{"compound": "LaNi2Ge", "space_group": "Cmcm", "system": "-0.8% biaxial strain in the (001) plane", "method": "DFT-r2SCAN", "volume per atom [Å³/atom]": 17.8}
{"compound": "Ni3Sn-type LaAl₃", "method": "DFT-r2SCAN", "volume per atom [Å³/atom]": 22.4}
{"compound": "Mn13CoIr2", "space_group": "P4/mmm", "method": "MACE-MPA-0 (machine-learned potential)", "volume per atom [Å³/atom]": 11.7}
{"compound": "Sc2BO", "space_group": "Cmcm", "method": "DFT-r2SCAN", "volume per atom [Å³/atom]": 12.1}
{"compound": "KNbO3", "space_group": "Amm2", "system": "+0.8% biaxial strain in the (010) plane", "method": "DFT-r2SCAN", "volume per atom [Å³/atom]": 13.2, "measured": "unstrained KNbO3 (Amm2): volume 12.94 Å³/atom (diffraction)"}
{"compound": "Cu₃AsS₄", "space_group": "P-43m, No. 215", "system": "+2% biaxial strain in the (111) plane", "method": "DFT-PBEsol", "volume per atom [Å³/atom]": 18.3, "measured": "unstrained Cu3AsS4 (Pmn21): volume 18.46 Å³/atom (diffraction)"}
{"compound": "CsKPtH2", "space_group": "R3m", "method": "r²SCAN+rVV10", "volume per atom [Å³/atom]": 28.0}
{"compound": "Ba2GeSe4", "space_group": "P21/m", "system": "+3% biaxial strain in the (100) plane", "method": "PET-OMAD-S (machine-learned potential)", "volume per atom [Å³/atom]": 30.7, "measured": "unstrained Ba2GeSe4 (P21/m): volume 30.72 Å³/atom (diffraction)"}
{"compound": "skutterudite CoSb₃", "method": "revPBE", "volume per atom [Å³/atom]": 24.1, "measured": "volume 23.69 Å³/atom (diffraction)"}
{"compound": "RhAgPtAl₅", "space_group": "P3m1, No. 156", "method": "MACE-MPA-0 (machine-learned potential)", "volume per atom [Å³/atom]": 16.2}
{"compound": "ScOCl", "space_group": "Pmmn, No. 59", "method": "r²SCAN+D3(BJ)", "volume per atom [Å³/atom]": 18.4}
{"compound": "NiZnGa₄", "space_group": "P4/mcc, No. 124", "method": "DFT-r2SCAN", "volume per atom [Å³/atom]": 15.3}
{"compound": "MoNi₄Rh", "space_group": "F-43m, No. 216", "method": "DFT-r2SCAN", "volume per atom [Å³/atom]": 11.7}
{"compound": "La₂Pt₄InPb₃", "space_group": "P-4m2, No. 115", "method": "MS2", "volume per atom [Å³/atom]": 23.3}
{"compound": "La₂MnPN₂", "space_group": "P4/mmm, No. 123", "method": "DFT-r2SCAN", "volume per atom [Å³/atom]": 17.3}
{"compound": "B19 MoRh", "system": "+1.2% uniaxial strain along [010]", "method": "HISS", "volume per atom [Å³/atom]": 14.2}
{"compound": "BeO", "space_group": "P42/mnm", "system": "+2.4% biaxial strain in the (001) plane", "method": "r²SCAN+rVV10", "volume per atom [Å³/atom]": 7.4, "measured": "unstrained BeO (P42/mnm): volume 6.97 Å³/atom (diffraction)"}
{"compound": "Mo3C2P", "space_group": "P-6m2", "method": "DFT-r2SCAN", "volume per atom [Å³/atom]": 11.6}
{"compound": "Pt2RuNiSi4", "space_group": "Pm", "method": "BLYP", "volume per atom [Å³/atom]": 15.2}
{"compound": "Y3Ag4Si4", "space_group": "Immm", "method": "DFT-r2SCAN", "volume per atom [Å³/atom]": 19.2}
{"compound": "Mg2ZnN2", "space_group": "C2/m", "method": "SevenNet-l3i5 (machine-learned potential)", "volume per atom [Å³/atom]": 13.9}
{"compound": "Y₂Sc₃Ni₂", "space_group": "C2/m, No. 12", "method": "DFT-r2SCAN", "volume per atom [Å³/atom]": 22.2}
{"compound": "In2Ga2AlP5", "space_group": "Imm2", "method": "MACE-MPA-0+D3(BJ) (machine-learned potential)", "volume per atom [Å³/atom]": 22.4}
{"compound": "HfZr₂Rh₆Ga₃", "space_group": "Immm, No. 71", "system": "at 7.5 GPa", "method": "DFT-PBEsol", "volume per atom [Å³/atom]": 14.7}